{"compound": "magnesium mercury telluride (Mg3HgTe4)", "space_group": "P-43m", "method": "r²SCAN+rVV10", "asymmetry parameter of the electric field gradient at Te": 0.00}
{"compound": "spinel Y2ZnS4", "method": "r2SCAN meta-GGA", "average net Bader charge per Y atom [e]": 2.03, "average net Bader charge per Zn atom [e]": 1.04, "average net Bader charge per S atom [e]": -1.27}
{"compound": "SbP2O7", "space_group": "P2_1", "measured": "SbP2O7 (P21/c): volume 13.17 Å³/atom (diffraction)", "method": "r2SCAN meta-GGA", "mean atomic volume [Å^3/atom]": 14.1}
{"compound": "cobalt palladium oxide (CoPdO3)", "space_group": "R3", "system": "R3 ordering, 62% unlike pairs", "method": "DFT (PBEsol)", "energy relative to the ordered R-3 structure [meV per atom]": 29.80}
{"compound": "Mn2Cu intermetallic", "space_group": "P-1", "method": "r2SCAN meta-GGA", "E_f [eV atom⁻¹]": -0.06}
{"compound": "Ga-1212 (Sr2PrCu2GaO7)", "method": "r2SCAN meta-GGA", "remark": "4f levels left out", "energy above the convex hull [meV per atom]": 0.0, "ρ [g/cm3]": 5.96, "net non-4f magnetic moment [μB per formula unit]": 0.00}
{"compound": "HfPd6In intermetallic", "space_group": "P4/mmm", "system": "In(Pd)^{0} (next to 4 In and 8 Pd), 32-atom simulation cell", "method": "SOGGA", "average DOS within approximately ±0.4 eV of the Fermi level [states/eV per atom]": 0.206}
{"compound": "C13H11ClCuN3", "space_group": "Cmc2_1", "method": "r²SCAN+rVV10", "E_f [eV atom⁻¹]": -0.09}
{"compound": "iron bismuth hafnium oxide (FeBi2HfO6)", "space_group": "P2_1/c", "method": "PET-OMat-S (machine-learned potential)", "GH [GPa]": 48.31, "Hill Young's modulus EH [GPa]": 128.9, "Poisson's ratio (Hill)": 0.334, "vL (polycrystal) [km s⁻¹]": 4.586, "speed of sound (shear waves, polycrystal) [km s⁻¹]": 2.288, "ΘD (elastic) [K]": 321.3}
{"compound": "KYC8O8", "space_group": "P4/mcc", "method": "r2SCAN meta-GGA", "average net Bader charge per K atom [e]": 0.90, "average net Bader charge per Y atom [e]": 2.38, "average net Bader charge per C atom [e]": 0.89, "average net Bader charge per O atom [e]": -1.30}
{"compound": "silver rhenium oxide (AgReO4)", "space_group": "Pmn2_1", "measured": "AgReO4 (I41/a): density 7.05 g/cm³ (298 K), formation enthalpy -176 kcal/mol (298 K)", "method": "r2SCAN meta-GGA", "energy above the convex hull [meV per atom]": 31, "cohesive energy Ec [eV atom⁻¹]": 5.01, "ρ [g/cm3]": 6.34, "E_form (SOC) [eV atom⁻¹]": -1.370}
{"compound": "Ba2PtPuO6", "space_group": "C2/m", "method": "r²SCAN+U", "μ_0M_s [T]": 0.14, "spin polarization at the Fermi level [%]": 100}
{"compound": "lithium tantalum bismuth oxide (Li6TaBiO8)", "space_group": "Fmm2", "system": "-2% uniaxial deformation along [010]", "method": "r2SCAN meta-GGA", "mean atomic volume [Å^3/atom]": 9.7}
{"compound": "KPt2Se3", "space_group": "R-3m", "system": "at 600 K", "method": "r²SCAN+rVV10", "cutoff frequency for 50% of the phonon heat transport in 100 nm grains [cm⁻¹]": 34, "cutoff frequency for 90% of the phonon heat transport in 100 nm grains [cm⁻¹]": 124}
{"compound": "TiAl (101)/MoN (10−11) interface", "method": "r²SCAN+rVV10", "interface spacing [angstrom]": 1.86}
{"compound": "K3GaSe3", "space_group": "C2/m", "method": "r²SCAN+rVV10", "electron effective mass at 20° from [101] [m0]": 0.27, "effective mass of electrons along the crystallographic b axis [m0]": 0.31, "electron effective mass at 13° from [10−1] [m0]": 0.35}
{"compound": "Fm-3m PbSe (100) deposited on F-43m BP (110)", "method": "r²SCAN+rVV10", "work of interfacial separation [J m⁻²]": 0.64, "shortest distance across the interface [angstrom]": 2.07, "interfacial dipole [eV]": -1.18}
{"compound": "platinum nickel antimonide (Pt5NiSb)", "space_group": "P4/mmm", "method": "PET-OMat-S (machine-learned potential)", "E_f [eV atom⁻¹]": -0.15}
{"compound": "Cs2(O2)Br", "space_group": "C2/m", "method": "rev-vdW-DF2", "calculated minimum direct band gap [eV]": 0.33}
{"compound": "KNaSnSi3As6", "space_group": "C2/c", "method": "r2SCAN meta-GGA", "calculated energy band gap [eV]": 1.06}
{"compound": "yttrium silver germanide (Y2AgGe3)", "space_group": "P-6m2", "method": "r2SCAN meta-GGA", "E_f [eV atom⁻¹]": -0.59}
{"compound": "SrB2S4", "space_group": "I4/m", "method": "r2SCAN meta-GGA", "main component Vzz of the EFG tensor at Sr [×10²¹ V/m²]": 10.7, "asymmetry parameter of the electric field gradient at Sr": 0.00, "Sr quadrupolar coupling magnitude [MHz]": 79.1, "highest pure quadrupole resonance frequency of strontium [MHz]": 13.2, "main component Vzz of the EFG tensor at B [×10²¹ V/m²]": -0.022, "asymmetry parameter of the electric field gradient at B": 0.00}
{"compound": "potassium rhenium bromide (KReBr6)", "space_group": "C2/c", "method": "r²SCAN+rVV10", "Re–Br nearest-neighbor distance [angstrom]": 2.46, "K–Br nearest-neighbor distance [angstrom]": 3.30}
{"compound": "rubidium sodium beryllium oxide (RbNa5Be8O11)", "space_group": "P-1", "method": "r2SCAN meta-GGA", "ω_max [cm⁻¹]": 1133, "highest zone-center longitudinal optical phonon frequency [cm⁻¹]": 1133, "average phonon frequency ⟨ω⟩ [cm⁻¹]": 470, "ΘD from the first moment of the phonon DOS [K]": 901, "maximum phonon gap [cm⁻¹]": 0, "ZPE [meV per atom]": 87.3}
{"compound": "barium niobium molybdenum oxide (Ba2NbMoO6)", "space_group": "Fm-3m", "method": "r²SCAN+U", "electron DOS mass mde [m0]": 1.6, "electron effective density of states (Nc) at 300 K [cm⁻³]": 5.1e+19, "ΔE to next CB (same spin) [eV]": 0.76, "hole effective mass [m0]": 1.6, "effective hole mass for density of states calculations [m0]": 3.1, "effective density of states at the valence band edge at 300 K [cm⁻³]": 1.4e+20}
{"compound": "cesium uranium fluoride (CsUF5)", "space_group": "Imma", "method": "r²SCAN+U", "magnitude of ms(U) with SOC [μB]": 1.55}
{"compound": "Cr4Rh4Pt5 intermetallic", "space_group": "I4/m", "method": "r2SCAN meta-GGA", "N_3d(EF) of Cr in states/(eV·Cr atom)": 0.88, "N_4d(EF) of Rh in states/(eV·Rh atom)": 1.12, "N_5d(EF) of Pt in states/(eV·Pt atom)": 0.61}
{"compound": "gold silver chloride (AuAgCl5)", "space_group": "C2/m", "method": "HSE06 hybrid DFT", "remark": "doubtful: the cells may differ in a second way, such as a distortion that only some of them made, so their differences needn't come from the stated change", "average DOS within approximately ±0.2 eV of the Fermi level [states/eV per atom]": 0.070}
{"compound": "amorphous Si95Ta5 oxide", "method": "a learned potential", "mass density [g/cm3]": 2.433, "number density [atoms/nm³]": 65.018, "⟨CN_cation⟩": 4.048}
{"compound": "PbHg2SSe2", "space_group": "P3m1", "method": "HSE06 hybrid DFT", "average DOS within approximately ±0.2 eV of the Fermi level [states/eV per atom]": 0.092}
{"compound": "cobalt manganese gallium selenide (CoMnGaSe4)", "space_group": "P4_122", "method": "r2SCAN meta-GGA", "3d orbital population per Co atom (occupied states)": 7.7, "mean energy of the filled cobalt 3d states measured from the Fermi level [eV]": -1.92, "3d orbital population per Mn atom (occupied states)": 5.3, "mean energy of the filled manganese 3d states measured from the Fermi level [eV]": -3.38, "4s orbital population per Ga atom (occupied states)": 1.1, "mean energy of the filled gallium 4s states measured from the Fermi level [eV]": -7.80}
{"compound": "tantalum tin sulfide (TaSnS4)", "space_group": "C2/m", "system": "two-dimensional structure, N = 2 layers", "method": "rVV10", "average DOS within approximately ±0.2 eV of the Fermi level [states/eV per atom]": 0.411}